r²SCAN run on GdSbS [P4/nmm] finished: energy above hull (E_hull) = 1 meV per atom, cohesive energy (E_coh) = 4.78 eV atom⁻¹, DOS(EF) = 0.09 per eV per atom, band-structure Sommerfeld coefficient γ_band = 0.66 mJ/(mol K²), ρ = 7.09 g/cm³, DFT+SOC formation energy = -1.608 eV atom⁻¹
r²SCAN run on V3MnIr4 [Cmmm] finished: energy above hull (E_hull) = 29 meV per atom, cohesive energy (E_coh) = 6.26 eV atom⁻¹, DOS(EF) = 0.64 per eV per atom, band-structure Sommerfeld coefficient γ_band = 12.00 mJ/(mol K²), ρ = 14.76 g/cm³, DFT+SOC formation energy = -0.542 eV atom⁻¹
r²SCAN run on YMg14Cu [P-6m2] finished: energy above hull (E_hull) = 75 meV per atom, cohesive energy (E_coh) = 1.97 eV atom⁻¹, DOS(EF) = 0.44 per eV per atom, band-structure Sommerfeld coefficient γ_band = 16.5 mJ/(mol K²), ρ = 2.27 g/cm³
r²SCAN run on Sc3Mg2Pd3 [Immm] finished: energy above hull (E_hull) = 36 meV per atom, cohesive energy (E_coh) = 4.13 eV atom⁻¹, DOS(EF) = 0.52 per eV per atom, band-structure Sommerfeld coefficient γ_band = 9.92 mJ/(mol K²), ρ = 5.51 g/cm³
r²SCAN run on Y2NbRu2 [Immm] finished: energy above hull (E_hull) = 11 meV per atom, cohesive energy (E_coh) = 5.79 eV atom⁻¹, DOS(EF) = 0.76 per eV per atom, band-structure Sommerfeld coefficient γ_band = 8.95 mJ/(mol K²), ρ = 7.45 g/cm³
r²SCAN run on ZrGaGe [Cmcm] finished: energy above hull (E_hull) = 35 meV per atom, cohesive energy (E_coh) = 4.74 eV atom⁻¹, DOS(EF) = 0.40 per eV per atom, band-structure Sommerfeld coefficient γ_band = 2.85 mJ/(mol K²), ρ = 7.11 g/cm³
r²SCAN run on CaZn6Ga6 [Immm] finished: energy above hull (E_hull) = 91 meV per atom, cohesive energy (E_coh) = 2.24 eV atom⁻¹, DOS(EF) = 0.25 per eV per atom, band-structure Sommerfeld coefficient γ_band = 7.8 mJ/(mol K²), ρ = 6.49 g/cm³
r²SCAN run on La2Sc [P-62m] finished: energy above hull (E_hull) = 72 meV per atom, cohesive energy (E_coh) = 3.89 eV atom⁻¹, DOS(EF) = 1.47 per eV per atom, band-structure Sommerfeld coefficient γ_band = 10.41 mJ/(mol K²), ρ = 5.41 g/cm³
r²SCAN run on Au2Al2Sn [P6_3/mmc] finished: energy above hull (E_hull) = 9 meV per atom, cohesive energy (E_coh) = 3.79 eV atom⁻¹, DOS(EF) = 0.25 per eV per atom, band-structure Sommerfeld coefficient γ_band = 3.00 mJ/(mol K²), ρ = 9.46 g/cm³, DFT+SOC formation energy = -0.367 eV atom⁻¹
r²SCAN run on CuP2 [C2/c] finished: energy above hull (E_hull) = 104 meV per atom, cohesive energy (E_coh) = 3.62 eV atom⁻¹, DOS(EF) = 0.36 per eV per atom, band-structure Sommerfeld coefficient γ_band = 2.52 mJ/(mol K²), ρ = 4.36 g/cm³; vs expt.: CuP2 (phase not stated): density 4.2 g/cm³ (monoclinic crystals)
r²SCAN run on NiPdSi2 [P2_1/m] finished: energy above hull (E_hull) = 38 meV per atom, cohesive energy (E_coh) = 4.99 eV atom⁻¹, DOS(EF) = 0.32 per eV per atom, band-structure Sommerfeld coefficient γ_band = 3.00 mJ/(mol K²), ρ = 6.86 g/cm³
r²SCAN run on La2Ni2In [P4/mbm] finished: energy above hull (E_hull) = 16 meV per atom, cohesive energy (E_coh) = 4.35 eV atom⁻¹, DOS(EF) = 0.68 per eV per atom, band-structure Sommerfeld coefficient γ_band = 8.05 mJ/(mol K²), ρ = 7.51 g/cm³; vs expt.: Sommerfeld coefficient 13 mJ/(mol K²) (from 1 to 4 K, from the heat capacity, on single crystals)
r²SCAN run on YRh2 [P6_3/mmc] finished: energy above hull (E_hull) = 35 meV per atom, cohesive energy (E_coh) = 5.74 eV atom⁻¹, DOS(EF) = 0.60 per eV per atom, band-structure Sommerfeld coefficient γ_band = 4.23 mJ/(mol K²), ρ = 9.27 g/cm³
r²SCAN run on Y2ScAlN [P4/mmm] finished: energy above hull (E_hull) = 21 meV per atom, cohesive energy (E_coh) = 5.21 eV atom⁻¹, DOS(EF) = 0.48 per eV per atom, band-structure Sommerfeld coefficient γ_band = 5.70 mJ/(mol K²), ρ = 4.34 g/cm³
r²SCAN+rVV10 run on BaCoGe [P4/nmm] finished: energy above hull (E_hull) = 137 meV per atom, cohesive energy (E_coh) = 4.12 eV atom⁻¹, DOS(EF) = 0.49 per eV per atom, band-structure Sommerfeld coefficient γ_band = 3.45 mJ/(mol K²), ρ = 5.36 g/cm³
r²SCAN run on PtAu5 [Cmmm] finished: energy above hull (E_hull) = 25 meV per atom, cohesive energy (E_coh) = 3.77 eV atom⁻¹, DOS(EF) = 0.34 per eV per atom, band-structure Sommerfeld coefficient γ_band = 4.86 mJ/(mol K²), ρ = 18.9 g/cm³, DFT+SOC formation energy = 0.025 eV atom⁻¹
r²SCAN run on Sc2Rh5BeB2 [P4/mbm] finished: energy above hull (E_hull) = 0.0 meV per atom, cohesive energy (E_coh) = 6.03 eV atom⁻¹, DOS(EF) = 0.39 per eV per atom, band-structure Sommerfeld coefficient γ_band = 9.1 mJ/(mol K²), ρ = 8.43 g/cm³
r²SCAN run on Pt2CuAu [R-3m] finished: energy above hull (E_hull) = 33 meV per atom, cohesive energy (E_coh) = 4.75 eV atom⁻¹, DOS(EF) = 0.43 per eV per atom, band-structure Sommerfeld coefficient γ_band = 4.08 mJ/(mol K²), ρ = 18 g/cm³, DFT+SOC formation energy = -0.079 eV atom⁻¹
r²SCAN run on Pd8ZnSb2 [Immm] finished: energy above hull (E_hull) = 18 meV per atom, cohesive energy (E_coh) = 4.00 eV atom⁻¹, DOS(EF) = 0.28 per eV per atom, band-structure Sommerfeld coefficient γ_band = 7.2 mJ/(mol K²), ρ = 10.76 g/cm³, DFT+SOC formation energy = -0.416 eV atom⁻¹
r²SCAN run on BaAuGa2 [R-3m] finished: energy above hull (E_hull) = 98 meV per atom, cohesive energy (E_coh) = 3.33 eV atom⁻¹, DOS(EF) = 0.68 per eV per atom, band-structure Sommerfeld coefficient γ_band = 6.44 mJ/(mol K²), ρ = 7.70 g/cm³, DFT+SOC formation energy = -0.565 eV atom⁻¹
r²SCAN+rVV10 run on SrGa2Sb2 [R-3m] finished: energy above hull (E_hull) = 12 meV per atom, cohesive energy (E_coh) = 3.30 eV atom⁻¹, DOS(EF) = 0.017 per eV per atom, band-structure Sommerfeld coefficient γ_band = 0.20 mJ/(mol K²), ρ = 5.37 g/cm³, DFT+SOC formation energy = -0.583 eV atom⁻¹
r²SCAN run on LaHfZrIr2 [I-4m2] finished: energy above hull (E_hull) = 1 meV per atom, cohesive energy (E_coh) = 6.93 eV atom⁻¹, DOS(EF) = 0.75 per eV per atom, band-structure Sommerfeld coefficient γ_band = 8.80 mJ/(mol K²), ρ = 11.64 g/cm³, DFT+SOC formation energy = -0.882 eV atom⁻¹
r²SCAN run on WFe22B6 [F-43m] finished: energy above hull (E_hull) = 43 meV per atom, cohesive energy (E_coh) = 5.21 eV atom⁻¹, DOS(EF) = 0.59 per eV per atom, band-structure Sommerfeld coefficient γ_band = 40.3 mJ/(mol K²), ρ = 8.09 g/cm³, DFT+SOC formation energy = -0.114 eV atom⁻¹
r²SCAN run on LaCrZr2N4 [Cmcm] finished: energy above hull (E_hull) = 64 meV per atom, cohesive energy (E_coh) = 6.27 eV atom⁻¹, DOS(EF) = 0.25 per eV per atom, band-structure Sommerfeld coefficient γ_band = 4.72 mJ/(mol K²), ρ = 6.82 g/cm³
r²SCAN run on CoRhPt2 [P4/mmm] finished: energy above hull (E_hull) = 17 meV per atom, cohesive energy (E_coh) = 5.48 eV atom⁻¹, DOS(EF) = 0.93 per eV per atom, band-structure Sommerfeld coefficient γ_band = 8.80 mJ/(mol K²), ρ = 16.32 g/cm³, DFT+SOC formation energy = -0.094 eV atom⁻¹
r²SCAN run on ScCoIn5 [P4/mmm] finished: energy above hull (E_hull) = 2 meV per atom, cohesive energy (E_coh) = 3.20 eV atom⁻¹, DOS(EF) = 0.36 per eV per atom, band-structure Sommerfeld coefficient γ_band = 5.95 mJ/(mol K²), ρ = 7.68 g/cm³
r²SCAN run on Y3Ni3Ga [Cmcm] finished: energy above hull (E_hull) = 10 meV per atom, cohesive energy (E_coh) = 4.66 eV atom⁻¹, DOS(EF) = 0.72 per eV per atom, band-structure Sommerfeld coefficient γ_band = 11.83 mJ/(mol K²), ρ = 6.43 g/cm³
r²SCAN run on La5Pb3C [P6_3/mcm] finished: energy above hull (E_hull) = 37 meV per atom, cohesive energy (E_coh) = 4.67 eV atom⁻¹, DOS(EF) = 0.74 per eV per atom, band-structure Sommerfeld coefficient γ_band = 15.66 mJ/(mol K²), ρ = 7.86 g/cm³, DFT+SOC formation energy = -0.724 eV atom⁻¹
r²SCAN+rVV10 run on Cs2Ce3S6 [C2/m] finished: energy above hull (E_hull) = 10 meV per atom, cohesive energy (E_coh) = 5.12 eV atom⁻¹, DOS(EF) = 1.26 per eV per atom, band-structure Sommerfeld coefficient γ_band = 32.7 mJ/(mol K²), ρ = 3.98 g/cm³
r²SCAN run on Sc3Co2Ni7 [R-3m] finished: energy above hull (E_hull) = 41 meV per atom, cohesive energy (E_coh) = 4.85 eV atom⁻¹, DOS(EF) = 0.81 per eV per atom, band-structure Sommerfeld coefficient γ_band = 23.0 mJ/(mol K²), ρ = 7.08 g/cm³
r²SCAN run on CaPd2Ga2 [P4/nmm] finished: energy above hull (E_hull) = 12 meV per atom, cohesive energy (E_coh) = 3.95 eV atom⁻¹, DOS(EF) = 0.52 per eV per atom, band-structure Sommerfeld coefficient γ_band = 6.10 mJ/(mol K²), ρ = 6.98 g/cm³
r²SCAN run on MnRhCu2 [P4/mmm] finished: energy above hull (E_hull) = 38 meV per atom, cohesive energy (E_coh) = 4.29 eV atom⁻¹, DOS(EF) = 0.40 per eV per atom, band-structure Sommerfeld coefficient γ_band = 3.80 mJ/(mol K²), ρ = 9.25 g/cm³